When Y₄SiS₃ (Pm3̄m) is calculated with r2SCAN, the ΔE_hull is 11 meV/atom, the cohesive energy is 5.74 eV atom⁻¹, the DOS(E_F) is 0.30 per eV per atom, the band-structure Sommerfeld coefficient γ_band is 5.76 mJ/(mol K²) and the calculated density is 4.50 g cm⁻³. When LaTaCuSi (Cmcm) is calculated with PET-MAD, harmonic, on a structure that the potential relaxed and DFT didn't, the edge ratio ν_high/ν_low of the lowest-lying vibrational band gap predicted by an ML potential (1 for a gapless spectrum) is 1.09, the zero-point energy from a machine-learned potential is 27.9 meV/atom and the S_vib (298 K, MLIP) is 148.8 J/(mol K). We ran r2SCAN on Mg3MnS4 (P2/c) and found that its phonon entropy S_ph(50 K) is 10.4 J/(mol K), its phonon entropy S_ph(100 K) is 52.8 J/(mol K), its phonon entropy S_ph(200 K) is 145.6 J/(mol K), its phonon entropy S_ph(298 K) is 215.2 J/(mol K), its phonon entropy S_ph(600 K) is 347.2 J/(mol K) and its phonon entropy S_ph(1000 K) is 448.0 J/(mol K). When Ta₅Nb₂W₅ (C2/m) is calculated with r2SCAN, the ΔE_hull is 30 meV/atom, the cohesive energy is 7.77 eV atom⁻¹, the DOS(E_F) is 0.81 per eV per atom, the band-structure Sommerfeld coefficient γ_band is 22.9 mJ/(mol K²), the calculated density is 16.39 g cm⁻³ and the energy of formation including the spin-orbit interaction is -0.055 eV atom⁻¹. We ran PBEsol+DMFT on SrRuO3 (P63mc) (at 10 GPa) and found that its Sommerfeld coefficient γ is 19.495 mJ/(mol K²). When SrRuO3 (Pnma) is measured, the Sommerfeld coefficient is 30 mJ/(mol K²) (from 1 to 7 K, by relaxation calorimetry, on a polycrystal). When Ru (Fm3̄m) is calculated with r2SCAN, the linear CTE α_avg (300 K) is 8.099 ×10⁻⁶ K⁻¹, the mean Gruneisen parameter ⟨γ⟩ (300 K) is 2.734, the heat capacity C_p at 300 K is 24.85 J/(mol K) and the entropy (298.15 K) is 32.05 J/(mol K). As measured, Ru (P63/mmc) has a linear thermal expansion coefficient of 6.4 10⁻⁶/K (298 K). As measured, Ru (hcp, P63/mmc) has a heat capacity of 24.2 J/(mol K) (293 K) and a standard entropy of 28.9 J/(mol K) (298 K). We ran PBEsol on CaB₂GeO₆ (R3̄) and found that its minimum optical phonon frequency ω_min at the Γ point (imaginary modes negative) is 182.5 cm-1, its ε_∞ (isotropic average) is 3.342, its linear CTE α_avg (300 K) is 6.027 ×10⁻⁶ K⁻¹, its mean Gruneisen parameter ⟨γ⟩ (300 K) is 0.898, its heat capacity C_p at 300 K is 156.6 J/(mol K) and its entropy (298.15 K) is 136.5 J/(mol K). When CuAlSTe (I2₁2₁2₁) is calculated with PBEsol, the minimum optical phonon frequency ω_min at the Γ point (imaginary modes negative) is 53.42 cm-1, the linear CTE α_avg (300 K) is 6.848 ×10⁻⁶ K⁻¹, the mean Gruneisen parameter ⟨γ⟩ (300 K) is 0.846, the heat capacity C_p at 300 K is 91.36 J/(mol K) and the entropy (298.15 K) is 131.68 J/(mol K).